First-principles data

crystal; space group; case; theory; result; experimental value
SnGe₃S₆Se₂; P1, no. 1; -; DFT (r2SCAN); ε(0) 8.5; -
CsCl-type NiGa; -; -; PBEsol, harmonic; "minimum PBEsol ω_opt at Γ (< 0 if imaginary) 213 cm^-1; highest Γ-point phonon frequency without LO-TO splitting (PBEsol) 213 cm^-1; PBEsol frequency of the softest cell-doubling mode (negative values denote imaginary modes) 76 cm^-1; PBEsol frequency of the most unstable phonon mode (negative, or 0 if no mode is unstable) 0 cm^-1; upper edge of the PBEsol phonon spectrum 249 cm^-1; average phonon frequency (PBEsol) 156 cm^-1"; -
CdMnHf₂O₆; Pmc2₁, no. 26; -; PBE+U; largest atomic spin magnetic moment 4.620 Bohr magnetons; -
LiMnSe₂; P4/mmm, no. 123; -; DFT (r2SCAN); "degree of spin polarization of the current 100 %; lowest plasma frequency ωp along any direction 3.94 eV; max. eigenvalue of the ωp tensor 4.04 eV; ρλ 19.2 10⁻¹⁶ Ω m²; best-axis ρλ product 19.2 10⁻¹⁶ Ω m²; worst-axis ρλ product 19.3 10⁻¹⁶ Ω m²"; -
NaAsTe2; P21; gap: HSE06, wavelength: 1550, thickness: 500; an independent-particle absorption spectrum with spin-orbit coupling (r2SCAN, with HSE06's shift); "theoretical optical absorption edge minus bandgap (with SOC) 0.20 eV; refractive index n at 1550 nm (with SOC) 3.67; birefringence at 1550 nm with SOC 0.467"; -
AlBNAs; R3m, no. 160; at 4 GPa; rev-vdW-DF2; volume 12.2 Å3/atom; -
HfNiP; P6₃/mmc, no. 194; -; DFT (r2SCAN); "crystallographic density Dx 10.35 g cm⁻³; cohesive energy (E_coh) 5.95 eV atom⁻¹; total DOS at the Fermi energy 0.50 per eV per atom"; -
zinc-blende GaAs; F-43m; -; DFT (r2SCAN); volume 22.9 Å3/atom; volume = 22.59 Å³/atom (diffraction)
K₂PdBr₃F₃; Fmm2, no. 42; -; r2SCAN+rVV10; formation enthalpy -1.66 eV atom⁻¹; -
BiSbSeTe2; -; sheet, two layers, parallel, Te over Sb; SevenNet-l3i5+D3(BJ) (machine-learned potential); bilayer binding energy 0.348 J/m2; -
H₂₂Si₁₂C₄O₂₁; R3, no. 146; -; r2SCAN+rVV10; formation enthalpy -1.68 eV atom⁻¹; -
FeSi-type AuBe; -; -; DFT (r2SCAN); "crystallographic density Dx 13.29 g cm⁻³; energy relative to competing phases -13 meV atom⁻¹; cohesive energy (E_coh) 3.74 eV atom⁻¹; total DOS at the Fermi energy 0.27 per eV per atom"; -
ZnO; F4̄3m, no. 216; +2.4% biaxial strain in the (001) plane, other dimensions held; DFT (PBEsol); wavenumber of the lowest-lying optical phonon at the Brillouin zone centre (negative if imaginary) 339.8 cm^-1; -
rocksalt ScP; -; -; MS2; volume 18.8 Å3/atom; volume = 18.74 Å³/atom (diffraction)
SrAlSiH; P3m1, no. 156; -; DFT-LDA; theoretical band gap 0.36 eV; band gap = 0.63 eV (powder, optical absorption)
LiRhO₂; R3̄m, no. 166; -; HSE06@PBE; theoretical minimum direct band gap 2.703 eV; -